First-principles data

r2SCAN+rVV10 gives the orthorhombic InVO$_4$(011)/tetragonal ZnSiAs$_2$(100) interface a work of separation per unit area of 0.85 J/m², a minimum interfacial distance of 1.68 Å and an interfacial dipole of 0.12 eV. HSE06 + SOC predicts that valence-band holes in LaMgGa [P$\bar{6}$2m, #189] has a peak relaxation-time-normalized power factor at 300 K of 9.1 ×10¹⁰ W/(m K² s), a peak relaxation-time-normalized power factor at 600 K of 21 ×10¹⁰ W/(m K² s) and a peak relaxation-time-normalized power factor at 900 K of 23 ×10¹⁰ W/(m K² s). r2SCAN meta-GGA gives PdPtAl [Pnma] an E$_f$ of -0.88 eV/atom. vdW-DF2 gives ScAu [Pm-3m] a unit-cell edge length a of 3.485 Å. When ScAu (Pm-3m) is measured, a = 3.369 Å (experimental lattice constant quoted from earlier work). r2SCAN+rVV10 gives the orthorhombic Sb$_2$S$_3$(101)/orthorhombic BaTiO$_3$(100) interface, coincidence cell 2 a work of separation per unit area of 0.637 J/m², a minimum interfacial distance of 2.13 Å and an interfacial dipole of 1.11 eV. r2SCAN + SOC predicts that PbSnTe2 [P4/mmm] (remark: The undoped crystal's own electrons and holes change the coefficient by 10 μV/K or more up to 10¹⁹ per cm³ at 300 K, up to 10¹⁹ at 600 K and up to 10²⁰ at 900 K, and the second set's often at heavier doping and lower temperature too. Those values hang on the gap, and on giving electrons and holes the same relaxation time. r2SCAN usually makes a gap too narrow. HSE06 gives these bands a gap of 0.04 eV) has an intrinsic a-axis conductivity per unit relaxation time (σ$_a$/τ) at T = 600 K of 5.0 ×10¹⁸ per Ω m s, an intrinsic a-axis conductivity per unit relaxation time (σ$_a$/τ) at T = 900 K of 9.4 ×10¹⁸ per Ω m s, a relaxation-time-normalized electrical conductivity of the undoped crystal parallel to the c axis at 600 K of 4.9 ×10¹⁸ per Ω m s and a relaxation-time-normalized electrical conductivity of the undoped crystal parallel to the c axis at 900 K of 9.2 ×10¹⁸ per Ω m s. r2SCAN + SOC predicts that LiGa4VO8 [C2/m] has a V orbital moment for magnetization along the b axis of -0.035 Bohr magnetons. r2SCAN meta-GGA predicts that Sr2Pd9Sn4 [P-3m1] has an energy width ΔE of the hyperbolic window of 0.00 eV and an average interband ε₂ between 800 and 2500 nm of 24. r2SCAN+U and HSE06 predicts that SrLaMnSbO$_6$ [Pc, #7] has an ε$_∞$ of 4.02, an ionic permittivity of 14.6, an index of refraction (n) of 2.01, a birefringence δ of 0.018, a reflectance in the transparent region below the gap of 0.112 and an electronic polarisability of 15.9 Å³ per formula unit. HSE06 hybrid DFT gives TaTe5 [Cmcm] a computed fundamental gap including spin–orbit effects of 0.00 eV. HSE06+D3 predicts that Li$_2$TeIBr$_5$ [Cm, #8] (-2% uniaxial strain parallel to [100]) has a computed minimum direct band gap of 2.860 eV, an E$_{strained}$ − E$_{unstrained}$ of 1.239 meV per atom and a σ (uniaxial, tension positive) of -0.662 GPa. HSE06 + SOC gives valence-band holes in BaHfOS$_2$ [P4/mmm, #123] a thermoelectric power (TEP) at 600 K with doping of 1e+18 per cubic centimetre of 630 uV/K, a thermoelectric power (TEP) at 600 K with doping of 1e+19 per cubic centimetre of 435 uV/K and a thermoelectric power (TEP) at 600 K with doping of 1e+21 per cubic centimetre of 138 uV/K. r2SCAN meta-GGA gives Zr5PdBi3 [P63/mcm] a PDOS(E$_F$) of zirconium 4d orbitals per eV per atom of Zr of 0.89, a PDOS(E$_F$) of palladium 4d orbitals per eV per atom of Pd of 0.28, a PDOS(E$_F$) of bismuth 6s orbitals per eV per atom of Bi of 0.012 and a PDOS(E$_F$) of bismuth 6p orbitals per eV per atom of Bi of 0.091. r2SCAN+rVV10 predicts that C$_{14}$H$_{28}$Eu$_2$N$_4$O$_{24}$ [P$\bar{1}$, #2] has a K/μ of 2.22, a speed of sound (longitudinal) of 4.17 km/s, a v$_t$ of 2.21 km/s, a mean acoustic wave velocity of 2.47 km/s, a Debye temperature θ$_D$ of 350 K and a minimal lattice thermal conductivity (k$_{min}$) of 1.1 W/(m K). r2SCAN+D3(BJ) predicts that ZrPtSe$_3$Te [Cm, #8] has a density of states N(E) averaged over approximately E$_F$ ± 0.2 eV of 0.197 states/eV per atom. r2SCAN with HSE06 band edges gives V$_{Al}$ in ordered Ga$_{0.25}$Al$_{0.75}$P [P$\bar{4}$3m, #215] (remark: further charges may be stable) a N$_{unpaired}$ (q = +3) of 0.00, a N$_{unpaired}$ (q = +1) of 0.00, a N$_{unpaired}$ (q = -1) of 2, a N$_{unpaired}$ (q = -2) of 1 and a N$_{unpaired}$ (q = -3) of 0.00.